| formula | symmetry | system | theory | remark | result |
|---|---|---|---|---|---|
| K2CaCu2Cl6 | C2/m | - | r²SCAN+rVV10 | - | effective electron mass in the b direction 0.46 m₀; electron effective mass at 8° from the a axis 0.54 m₀; effective electron mass at 8° to the ab-plane normal 0.64 m₀ |
| TaNbC2 | P-6m2 | at 5 GPa | revTPSS | - | density of states N(E) averaged over approximately EF ± 0.2 eV 0.407 states/eV per atom; average Fermi velocity 4.413 10⁵ m/s |
| Ti₅Sb₃ | P6₃/mcm | - | r2SCAN meta-GGA | - | magnetic polarization J 0.13 T; spin polarisation at the Fermi level 28 % |
| Y₅Rh₂Ag | I4/mcm | - | r2SCAN meta-GGA | - | shear modulus 17.1 GPa; Young modulus 47.1 GPa; negative ratio of transverse to axial strain 0.38; ρ_calc 6.33 g/cm³; B 64.3 GPa |
| Zr₂As | Pnma | - | r2SCAN meta-GGA | - | ε2 at 3 eV excluding the intraband (Drude) term 13; ε2 at 5 eV excluding the intraband (Drude) term 9.7 |
| HgIn₄P₄S | R3m | - | r²SCAN + SOC | The undoped crystal's own electrons and holes change the coefficient by 10 μV/K or more up to 10¹⁸ per cm³ at 900 K, and the second set's often at heavier doping and lower temperature too. Those values hang on the gap, and on giving electrons and holes the same relaxation time. r2SCAN usually makes a gap too narrow. HSE06 gives these bands a gap of 1.16 eV | intrinsic electrical conductivity in the a direction divided by the relaxation time at 600 K 0.0020 ×10¹⁸ per Ω m s; intrinsic electrical conductivity in the a direction divided by the relaxation time at 900 K 0.044 ×10¹⁸ per Ω m s; c-axis electrical conductivity per relaxation time σ/τ of the undoped material at 600 K 0.0020 ×10¹⁸ per Ω m s; c-axis electrical conductivity per relaxation time σ/τ of the undoped material at 900 K 0.045 ×10¹⁸ per Ω m s |
| half-Heusler DyNiSb(110) with an orthorhombic GeS(100) overlayer | - | - | r²SCAN+rVV10 with HSE06 band edges | 4f levels left out | band offset VBM(GeS) − VBM(DyNiSb) -1.27 eV; band offset CBM(GeS) − CBM(DyNiSb) -0.0152 eV |
| Ga₅AlAs₄Sb₂ | Pmm2 | - | r2SCAN meta-GGA | - | calculated minimum direct energy gap 0.559 eV |
| argutite (GeO₂) | - | F substitutional on O complexed with the H interstitial | PBE0 | at or just beyond a band edge in HSE06 | (+2/0) transition level above the valence band 4.22 eV; (+2/0) transition level below the conduction band 0.24 eV |
| MoTaAlC | P-6m2 | - | DFT (PBEsol) | - | lowest optical phonon frequency at Γ (imaginary shown as negative) 69.02 cm^-1; phonon resistivity ρph perpendicular to c at T = 300 K 15.63 micro-ohm cm; phonon resistivity ρph parallel to c at T = 300 K 65.62 micro-ohm cm; electron-phonon coupling strength λ 0.337; 300 K electron mean free path 7.869 nm |
| Ba₃Pt₂Bi₄ | C2/m | - | r²SCAN+rVV10 | - | (ρλ)_max (worst transport axis) 159 ×10⁻¹⁶ Ω m² |
| RuCo₄Al₅ | P4/mmm | - | SOGGA | - | density of states N(E) averaged over approximately EF ± 0.2 eV 0.386 states/eV per atom |
| CoGa₃ on top of AlAs(001) | - | - | r2SCAN meta-GGA | - | interfacial energy σ 1.00 J/m2 |
| Sr16Ti8O31 | P-1 | - | r²SCAN+U | - | mean atomic volume 14 A^3/atom |
| Fe₃Ir | P4/mmm | - | r2SCAN meta-GGA | - | N(EF) with SOC 0.34 per eV per atom; cohesive energy Ec including the spin-orbit interaction 5.19 eV per atom |
| Sc₄Mn₂Cu₃C₃ | C2/c | - | r2SCAN meta-GGA | - | shortest Mn–C bond length 1.98 angstrom; shortest Sc–C bond length 2.26 angstrom; Cu–Cu nearest-neighbor distance 2.40 angstrom |
| Sr₂Bi₂O₇ | Imma | +0.5% equibiaxial strain in (010) | MACE-MPA-0 (machine-learned potential) | - | lowest optical phonon frequency at Γ (imaginary shown as negative) 44.49 cm^-1 |
| Mg₅Ir₆Sn | Cmmm | - | r2SCAN meta-GGA | - | shear modulus 93.2 GPa; Young modulus 236 GPa; negative ratio of transverse to axial strain 0.27; ρ_calc 12.8 g/cm³; B 171 GPa; universal anisotropy factor AU 0.29 |
| V₄Fe₄Ir₅ | I4/m | - | r2SCAN meta-GGA | - | mean atomic volume 13 A^3/atom |
| Nd₁₀S₁₉ | P4₂/n | - | r2SCAN meta-GGA | 4f levels left out | calculated lowest direct bandgap 0.74 eV |
| SrFeCoGe2 | I-4m2 | - | r2SCAN meta-GGA | - | ρ_calc 6.29 g/cm³ |
| ScMg₄Ag | P4/mmm | - | r2SCAN meta-GGA | - | mean-field transition temperature TMF 203 K |
| ordered RuGe₀.₅Si₀.₅ | P2₁ | +2.4% equibiaxial strain in (010) | r2SCAN meta-GGA | - | E_strain 12.53 meV/atom; mean in-plane stress σ∥ (positive = tensile) 6.085 GPa |
| ordered Ba₀.₇₅Ca₀.₂₅S | Cmmm | T = 300 K | r²SCAN+rVV10 | - | lattice thermal conductivity along the a axis 4.0 W/(m K); b-axis lattice thermal conductivity 3.5 W/(m K); lattice thermal conductivity along the c axis 4.2 W/(m K) |
| Ca2Rh5AgB2 | P4/mbm | - | r2SCAN meta-GGA | - | reflectance dip wavelength 670 nm; reflectivity at the bottom of the spectral dip 53 % |
| Tl₂AgAsCl₆ | I4/m | - | r²SCAN+rVV10 shifted to the HSE06 gap | - | long-wavelength index of refraction 2.29; optical dielectric constant 5.26; index of refraction at 589 nm 2.45; zero-frequency electronic birefringence Δn(0) 0.045; optical anisotropy Δn (589 nm) 0.059; direct optical absorption onset E_onset at 1 μm⁻¹ 3.33 eV |
| BiVO₄ | C2 | - | r2SCAN meta-GGA | - | elastic tensor component C46 -4.8 GPa |
| Cs8K4La4H3F21 | P-1 | - | an estimate of Ce³⁺'s light (r²SCAN+U ΔSCF and a learned potential's force constants, scaled to measurement) | - | est. Ce(III) 5d-to-4f transition energy in emission 1.94 eV |
| Na₄Pm₃ErS₈ | R-3m | - | r2SCAN meta-GGA | - | E_above_hull 5 meV/atom; ρ_calc 4.18 g/cm³ |
| Sc₃VO₄Br₄ | Fmm2 | - | CHGNet 0.3.0+D3(BJ) (machine-learned potential) | - | lowest optical phonon frequency at Γ (imaginary shown as negative) 33.17 cm^-1 |
| As2O5 | C2/c | - | r2SCAN meta-GGA | - | shear modulus 63 GPa; Young modulus 159 GPa |
| VO₂ | C2/m | - | r²SCAN+U | - | Vzz(V) 4.57 ×10²¹ V/m²; η of the EFG at V 0.41; unsigned quadrupole coupling constant (QCC) of V 5.74 MHz; frequency of the uppermost V NQR line 1.21 MHz |